- YPt6Sb (P4/mmm): DFT (r2SCAN) real part of the relative permittivity at 633 nm 12, optical dielectric constant (imaginary part, 633 nm) 28
- Cr6CN3 (P1): DFT (r2SCAN) total magnetic moment per atom 0.0 Bohr magnetons per atom
- KBiCu2F8 (I422): hybrid DFT (HSE06) computed energy gap 4.8 eV
- CaMgBiI (R-3m): r²SCAN+rVV10 K0 23 GPa
- lithium hexafluorogermanate (P42/mnm), Ge_Li defect: r²SCAN with HSE06 band edges (remark: further charges may be stable) (+3/+1) CTL above the VBM 3.44 eV, (+3/+1) CTL below the CBM 5.37 eV
- (010)-oriented BaGd2NiO5 surface (Immm): DFT (r2SCAN) ΔE_ads(CO) at a metal/metalloid cation site -0.31 eV
- Ti2AlC MAX phase, Pb_Ti defect, 1 in 16: DFT (r2SCAN) ΔE_sub 5.0 eV
- BaPtIn (P213): DFT (r2SCAN) optical reflectivity R at 450 nm 38 %, optical reflectivity R at 550 nm 46 %, optical reflectivity R at 633 nm 39 %, optical reflectivity R at 650 nm 38 %
- Mg8ZnGa2 (C2/m): DFT (r2SCAN) K0 46 GPa
- Ca6Au2N (P21/c): DFT (r2SCAN) computed band-gap energy (incl. SOC) 0.00 eV
- Rb2NaInP2 (Ibam): r²SCAN with spin–orbit coupling valence-band spin splitting 0.00 meV, coefficient α of the SOC-induced valence-band spin splitting 0.00 eV Å, SOC-induced conduction-band spin splitting 0.00 meV, coefficient α of the linear-in-k spin splitting in the conduction band 0.00 eV Å
- CaAl2As2O7 (R32): DFT (r2SCAN) phonon contribution to the Helmholtz free energy (T = 50 K) 75 meV per atom, phonon contribution to the Helmholtz free energy (T = 100 K) 74 meV per atom, phonon contribution to the Helmholtz free energy (T = 200 K) 65 meV per atom, phonon contribution to the Helmholtz free energy (T = 298 K) 49 meV per atom, phonon contribution to the Helmholtz free energy (T = 600 K) -34 meV per atom, phonon contribution to the Helmholtz free energy (T = 1000 K) -198 meV per atom
- junction between In0.3125Al0.5625Ga0.125N and GaN, (0001) orientation, at the in-plane lattice constant of GaN: HSE06 with spin–orbit coupling conduction band offset of GaN with respect to In0.3125Al0.5625Ga0.125N 0.309 eV, computed band gap Eg of GaN 3.223 eV
- KLaMgBr6 (P-31c): r²SCAN with spin–orbit coupling valence-band spin splitting 0.00 meV, coefficient α of the SOC-induced valence-band spin splitting 0.00 eV Å, SOC-induced conduction-band spin splitting 0.00 meV, coefficient α of the linear-in-k spin splitting in the conduction band 0.00 eV Å
- GaAmTeO6 (P-31c): DFT (r2SCAN) Ga 4s electron count per atom (filled states) 0.5, occupied Ga 4s band centre relative to the VBM -7.36 eV, Ga 4p electron count per atom (filled states) 0.7, occupied Ga 4p band centre relative to the VBM -5.42 eV, Am 6d electron count per atom (filled states) 1.0, occupied Am 6d band centre relative to the VBM -4.71 eV
- Sr2AuN (Cmcm): r²SCAN with spin–orbit coupling (remark: The undoped crystal's own electrons and holes change the coefficient by 10 μV/K or more up to 10²⁰ per cm³ at 300 K, up to 10²⁰ at 600 K and up to 10²¹ at 900 K, and the second set's often at heavier doping and lower temperature too. Those values, of which some even have their sign reversed, hang on the gap, and on giving electrons and holes the same relaxation time. r2SCAN can close a real gap) undoped electrical conductivity over relaxation time along the c axis at room temperature 6.9 ×10¹⁸ per Ω m s, undoped electrical conductivity over relaxation time along the c axis at 600 K 18 ×10¹⁸ per Ω m s, undoped electrical conductivity over relaxation time along the c axis at 900 K 26 ×10¹⁸ per Ω m s
- SrMnIrP2 (I-4m2): DFT-PBEsol elastic modulus C33 85.76 GPa, elastic modulus C44 44.07 GPa, Poisson's ratio from the Hill-averaged bulk and shear moduli 0.257, vL (polycrystal) 4.698 km s⁻¹, polycrystalline shear wave velocity 2.687 km s⁻¹, Debye temperature from elastic constants 343.5 K
- Ba2CaWN4 (Pmmn): DFT (r2SCAN) atomic volume 19 Å^3/atom [observed: Ba2CaWN4 (Fddd): volume 18.27 Å³/atom (293 K, diffraction)]
- Heusler TiCo2Al (Fm-3m): EAM (force field) (remark: without LO-TO splitting) highest phonon wavenumber at q = 0 (without LO–TO splitting) 269 cm⁻¹
- PbAl2GeO6 (C2/c): r²SCAN shifted to the HSE06 gap optical absorption edge at 1 μm⁻¹ (direct transitions only) 5.18 eV, computed E_onset − Eg 0.07 eV, optical absorption edge at 10 μm⁻¹ (direct transitions only) 5.55 eV, direct optical absorption coefficient α at λ = 589 nm 0.00 per μm, limiting efficiency of a 0.5-micrometre-thick solar cell based on the direct absorption spectrum 0.0 %
- GaZrMoO6 (P42nm): r²SCAN+U average Bader charge of Ga 2.04 e, average Bader charge of Zr 2.71 e, average Bader charge of Mo 2.70 e, average Bader charge of O -1.24 e
- C10H10CuN6O6 (P-1): r²SCAN+rVV10 and HSE06 wavenumber of the highest-lying longitudinal polar phonon 3246 cm⁻¹
- AcCrMoO6 (P312): r²SCAN+U average atomic basin volume of chromium from Bader analysis 7.6 Å³, average atomic basin volume of actinium from Bader analysis 22.4 Å³, average atomic basin volume of molybdenum from Bader analysis 8.4 Å³, average atomic basin volume of oxygen from Bader analysis 14.2 Å³
- Na5IrO6 (C2/m): hybrid DFT (HSE06) computed Eg^dir 0.79 eV
- Ba2SrPd (Immm): r²SCAN+rVV10 Fermi-level DOS projected onto Ba 5d orbitals (per eV per Ba atom) 0.51, Fermi-level DOS projected onto Sr 4d orbitals (per eV per Sr atom) 0.41, Fermi-level DOS projected onto Pd 4d orbitals (per eV per Pd atom) 0.020
- Ga2AlN3 (I-4m2): r²SCAN+rVV10 formation enthalpy -1.0 eV atom⁻¹
- Sc8Ru2Pt (Imm2): DFT (r2SCAN) distance between the nearest scandium and platinum atoms 2.62 Å, distance between the nearest scandium and ruthenium atoms 2.62 Å
- La4Sc (I4/mmm): DFT (r2SCAN) G 18.7 GPa, modulus of elasticity 45.4 GPa, Poisson's ratio ν 0.21, density ρ 5.62 g/cm³, bulk modulus 25.7 GPa, universal anisotropy index A^U 1.7
- PdNiSn4 (P4/mmm): DFT (LDA) K0 101 GPa
- BaBi2HfO6 (R3), on the lattice of SrBi2HfO6: hybrid DFT (HSE06) lowest photon energy hν with α ≥ 10 μm⁻¹ 4.206 eV, reflectance at 589 nm 14.67 %, refractive index at a wavelength of 589 nm 2.242, absorption index k at 589 nm 0.000, refractive index at a wavelength of 193 nm 2.738, absorption index k at 193 nm 1.124
- BaCd2 (Imma): DFT (r2SCAN) ρλ figure of merit along the worst transport axis 34.0 ×10⁻¹⁶ Ω m²
- RbTlSiSeS2 (C2/m): r²SCAN+rVV10 average atomic basin volume of rubidium from Bader analysis 28.4 Å³, average atomic basin volume of thallium from Bader analysis 32.1 Å³, average atomic basin volume of silicon from Bader analysis 6.5 Å³, average atomic basin volume of selenium from Bader analysis 38.1 Å³, average atomic basin volume of sulfur from Bader analysis 33.6 Å³